We ran PBEsol+SOC on rhombohedral FeAu in No. 166 (FM) and found that its DOS within ~0.4 eV of EF is 0.917 states/eV per atom, its largest on-site spin moment is 2.803 Bohr magnetons and its maximum absolute local orbital moment is 0.101 Bohr magnetons. Experimentally, FeAu (P4/mmm) has an ordered moment of 2.5 μB (film, for Fe).
We ran rev-vdW-DF2 on V substituting for Ta (site 1 of 4) in Ta15W in Pm-3m (1 in 30) and found that its DOS within ~0.4 eV of EF is 1.273 states/eV per atom.
When orthorhombic ordered Hf₀.₅Zr₀.₅V₃Ge₂ in No. 38 (at the lattice parameters of HfZrTi₆Ge₄) is calculated with optB86b-vdW, the DOS within ~0.4 eV of EF is 0.708 states/eV per atom.
When tetragonal Sc₂CoIn₈ in No. 123 is calculated with LDA, the DOS within ~0.4 eV of EF is 0.463 states/eV per atom.